{"compound": "trigonal AlBNP", "space_group": "P3m1", "system": "under uniaxial strain of -1.5% in the [1-100] direction", "method": "PBEsol", "unit-cell edge length a [angstrom]": 3.122, "lattice constant c [angstrom]": 5.315, "calculated density [g/cc]": 3.035, "nearest-neighbor distance averaged over all atoms [angstrom]": 1.759, "shortest B–neighbor distance in the first coordination shell [angstrom]": 1.592, "distance from B to its farthest first-shell neighbor [angstrom]": 1.592}
{"compound": "tetragonal intermetallic YCuAl3", "space_group": "I4mm", "method": "PBE", "calculated density [g/cc]": 4.23, "formation energy with respect to competing phases [meV/atom]": -6, "E_coh per atom [eV atom⁻¹]": 4.05, "Fermi-level density of states [per eV per atom]": 0.27}
{"compound": "CaPd2Ge2", "space_group": "I4/mmm", "system": "element: Ge", "method": "PBEsol, harmonic", "lowest Γ-point optical phonon frequency (PBEsol, negative if imaginary) [1/cm]": 72, "highest Γ-point phonon frequency without LO-TO splitting (PBEsol) [1/cm]": 235, "min ω_ph(q) over cell-doubling q (PBEsol, < 0 if imaginary) [1/cm]": 42, "most negative imaginary-mode wavenumber calculated with the PBEsol functional (0 if none) [1/cm]": 0, "maximum phonon frequency (PBEsol) [1/cm]": 239, "mean vibrational frequency calculated with the PBEsol functional [1/cm]": 143}
{"compound": "O3-NaCoO2", "space_group": "R-3m", "method": "PET-OMAD-S (machine-learned potential)", "cell volume per atom [A^3/atom]": 9.3}
{"compound": "WPo3O9", "space_group": "P63", "method": "r2SCAN", "optical dielectric constant": 6.68}
{"compound": "RbCl", "space_group": "Pm-3m", "method": "PET-OMAD-S (machine-learned potential)", "remark": "without LO-TO splitting", "highest phonon wavenumber at q = 0 (without LO–TO splitting) [1/cm]": 98, "measured": "RbCl (Fm-3m): highest zone-centre phonon = 118 cm⁻¹ (film, far-infrared transmission)"}
{"compound": "half-Heusler TiPtSn", "space_group": "F-43m", "method": "PBEsol", "calculated density [g/cc]": 10.30, "nearest-neighbor distance averaged over all atoms [angstrom]": 2.665, "unit-cell edge length a [angstrom]": 6.155, "avg. NN distance at the Sn site (4 neighbors) [angstrom]": 2.665, "measured": "a = 6.16 Å (diffraction)"}
{"compound": "hexagonal intermetallic BaSn5", "space_group": "P6/mmm", "method": "PBEsol", "calculated energy band gap [eV]": 0.00, "measured": "band gap = 0 eV (hP6-BaSn5 type, a metal, no gap)"}
{"compound": "tetragonal barium magnesium rhodium hydride BaMgRh2H4", "space_group": "P4/mmm", "method": "r²SCAN+rVV10", "calculated density [g/cc]": 6.55, "formation energy with respect to competing phases [meV/atom]": 123, "E_coh per atom [eV atom⁻¹]": 3.55, "Fermi-level density of states [per eV per atom]": 0.22}
{"compound": "orthorhombic magnesium manganese selenide MgMnSe2", "space_group": "Pnnm", "method": "r2SCAN", "calculated density [g/cc]": 4.85, "E_coh per atom [eV atom⁻¹]": 3.67}
{"compound": "ScLiGe", "space_group": "P63mc", "method": "SevenNet-l3i5 (machine-learned potential)", "remark": "doubtful", "isotropic shear modulus μ (Hill approximation) [GPa]": 40.39, "modulus of elasticity (Hill average) [GPa]": 100.3, "C11 [GPa]": 122.8, "C12 [GPa]": 46.00, "C13 [GPa]": 37.27, "C33 [GPa]": 99.87}
{"compound": "zinc-blende AlP", "space_group": "F-43m", "system": "+0.8% biaxial strain in the (110) plane", "method": "GFN1-xTB (tight binding)", "lowest optical phonon frequency at Γ (imaginary shown as negative) [1/cm]": 357.9}
{"compound": "cubic copper titanium telluride Cu4TiTe4", "space_group": "P-43m", "system": "temperature: 300", "method": "r2SCAN", "lattice thermal conductivity along the c axis at room temperature (BTE, r2SCAN) [W/m-K]": 5.01}
{"compound": "cubic BN", "space_group": "F-43m", "system": "(111)-plane biaxial strain: +1%, cell clamped out of plane", "method": "SevenNet-0 (machine-learned potential)", "strain energy [meV/atom]": 3.479, "mean biaxial stress (tension positive) [GPa]": 9.255}
{"compound": "CdI2-type VI2", "method": "a test of r²SCAN+rVV10's magnetic order (no splitting calculated)", "average altermagnetic spin splitting (HSE06) [eV]": 0.000}
{"compound": "rhombohedral lithium ruthenium fluoride LiRuF6", "space_group": "R-3", "method": "HSE06", "calculated smallest direct band-gap energy E_g,dir [eV]": 3.71}
{"compound": "tetragonal intermetallic TaRuRhAl", "space_group": "P4mm", "method": "r2SCAN", "calculated density [g/cc]": 11.77, "nearest-neighbor distance averaged over all atoms [angstrom]": 2.617, "unit-cell edge length a [angstrom]": 3.002, "lattice constant c [angstrom]": 6.448, "avg. NN distance at the Ta site (14 neighbors) [angstrom]": 2.880}
{"compound": "cubic sodium lithium chromium fluoride Na2LiCrF6", "space_group": "Fm-3m", "method": "PBEsol, harmonic", "lowest Γ-point optical phonon frequency (PBEsol, negative if imaginary) [1/cm]": -119, "highest Γ-point phonon frequency without LO-TO splitting (PBEsol) [1/cm]": 586, "min ω_ph(q) over cell-doubling q (PBEsol, < 0 if imaginary) [1/cm]": -118, "most negative imaginary-mode wavenumber calculated with the PBEsol functional (0 if none) [1/cm]": -119, "maximum phonon frequency (PBEsol) [1/cm]": 644}
{"compound": "O3-LiCoO2", "system": "(0001) in-plane biaxial strain of -1.2%", "method": "PET-OMat-S (machine-learned potential)", "cell volume per atom [A^3/atom]": 8.0, "measured": "unstrained LiCoO2 (R-3m): volume = 8.04 Å³/atom (298 K, diffraction)"}
{"compound": "alpha-GeSe", "space_group": "Pnma", "method": "r²SCAN+D4", "conduction-band effective mass [m_e]": 0.10}
{"compound": "Zr3Co9CuSi6", "space_group": "P6/mmm", "system": "no spin", "method": "r2SCAN", "cell volume per atom [A^3/atom]": 12.3}
{"compound": "cubic scandium iridium antimonide ScIrSb", "space_group": "F-43m", "method": "r2SCAN", "phonon-limited resistivity at room temperature along the most conductive direction (r2SCAN) [micro-ohm cm]": 28.81, "resistivity anisotropy ρ_max/ρ_min (r2SCAN)": 1, "phonon contribution to the resistivity at 77 K (Ziman formula, r2SCAN meta-GGA) [micro-ohm cm]": 4.80, "temperature coefficient of the phonon-limited resistivity at room temperature in r2SCAN [% per K]": 0.36, "Drude momentum relaxation time at room temperature calculated with r²SCAN [fs]": 8.5, "r2SCAN plasma frequency [eV]": 4.46}
{"compound": "cinnabar-type HgO", "space_group": "P3121", "method": "HSE06", "calculated energy band gap [eV]": 2.62, "measured": "HgO (Pnma): band gap = 2.2 eV (at an unstated temperature)"}
{"compound": "cubic silver lead sulfide Ag2Pb2S3", "space_group": "I213", "method": "r²SCAN+rVV10", "magnetic moment per atom [μB/atom]": 0.00}
{"compound": "tetragonal platinum telluride PtTe", "space_group": "P42/mmc", "method": "PBEsol", "Debye temperature (elastic) [K]": 140.3}
{"compound": "tetragonal actinium iron phosphide AcFe2P2", "space_group": "I4/mmm", "method": "r2SCAN", "magnetic moment per atom [μB/atom]": 0.00}
{"compound": "tetragonal CeMnAsO", "space_group": "P4/nmm", "method": "r2SCAN", "calculated energy band gap [eV]": 0.19}
{"compound": "tetragonal thallium tungsten oxide Tl4WO5", "space_group": "I4", "system": "spin-unpolarized", "method": "r2SCAN", "calculated density [g/cc]": 9.85, "E_coh per atom [eV atom⁻¹]": 4.49}
{"compound": "tetragonal copper iron gallium sulfide Cu2FeGaS4", "space_group": "I-4", "method": "r²SCAN+rVV10", "largest principal effective mass of holes [m_e]": 1.63, "splitting between the top two valence bands at the VBM [eV]": 0.20, "smallest splitting between the lowest and next conduction bands near the conduction band minimum [eV]": 0.24, "closest approach in energy of the top valence band to the next lower band around the VBM [eV]": 0.13}
{"compound": "tetragonal beryllium zirconium nitride BeZrN2", "space_group": "I-42d", "method": "r2SCAN", "cell volume per atom [A^3/atom]": 10.1}
{"compound": "V3W", "space_group": "Fm-3m", "method": "PET-OMAD-S (machine-learned potential)", "cell volume per atom [A^3/atom]": 13.6}
{"compound": "monoclinic copper manganese oxide Cu3MnO5", "space_group": "C2/m", "method": "r2SCAN", "max. atomic moment [μB]": 2.49, "J_s [T]": 0.50, "energy of the lowest non-ferromagnetic order relative to the ferromagnetic state [meV per magnetic atom]": 8.8}